Computed values

## CoAg3Cu2(100) (space group C2/m), 8.2-Å-thick slab
HSE12 results
net moment: 0.33 μB/atom

## Re2VS4Se2 (space group P3m1)
r²SCAN+D3(BJ) results
net moment: 0.23 μB/atom

## CaMg30CoO32 (space group P4/mmm)
r²SCAN+U results
net moment: 0.05 μB/atom

## ScSbSe3 (space group R3m)
vdW-DF-cx results
net moment: 0.00 μB/atom

## Ce3Pd6Sb5 (space group Pmmn)
r²SCAN results
net moment: 0.00 μB/atom

## Nb3CrC4 (space group Pm-3m)
WC results
net moment: 0.26 μB/atom

## BaMg2Si2O7 (space group Cmcm)
r²SCAN results
net moment: 0.00 μB/atom

## NbCo4Cu (space group F-43m)
r²SCAN results
net moment: 0.94 μB/atom

## CaRhF6 (space group R-3)
optPBE-vdW results
net moment: 0.12 μB/atom

## ZrNb2Mn9 (space group R-3m)
r²SCAN results
net moment: 0.00 μB/atom

## Ba2Mn2Sb2O (space group P63/mmc)
r²SCAN+rVV10 results
net moment: 0.00 μB/atom

## HfSn3 (space group P42/mnm)
GGA-PBEsol results
net moment: 0.00 μB/atom

## La2V5Sb3 (space group Cmcm)
r²SCAN+rVV10 results
remark: the magnetic order is undecided
net moment: 0.00 μB/atom

## BaCdSiS4 (space group Ama2)
GGA-PBEsol results
net moment: 0.00 μB/atom

## YCo (space group Pnma)
r²SCAN results
net moment: 0.00 μB/atom
experiment: YCo (amorphous): saturation moment per atom = 0.3 μB (film, 4.2 K)

## HoCo3B2 (space group P6/mmm), +1.5% uniaxial strain along [11-20]
OFR2 results
net moment: 0.71 μB/atom
experiment: unstrained HoCo3B2 (P6/mmm): saturation moment per atom = 1.627 μB (magnetization at 4.2 K up to 7 T)

## Ba2CoOsO6 (space group Fm-3m)
BEEF-vdW results
remark: not the ground state
net moment: 0.43 μB/atom

## CrPt5 (space group P4/mmm)
optB86b-vdW results
net moment: 0.08 μB/atom

## ZrNb2C2 (space group Immm)
r²SCAN results
net moment: 0.00 μB/atom

## FeCoGa(100) (space group I4mm), 5.7-Å-thick slab
r²SCAN results
net moment: 1.45 μB/atom

## Ag2Al4AsPS4 (space group Pmc21)
r²SCAN results
net moment: 0.00 μB/atom

## LiIr2O6 (space group P42/mnm)
r²SCAN results
net moment: 0.00 μB/atom

## FeGa (space group Cmcm)
r²SCAN results
remark: not the ground state
net moment: 1.16 μB/atom

## PbSc2Te4 (space group R-3m)
HSE06+D3 results
net moment: 0.00 μB/atom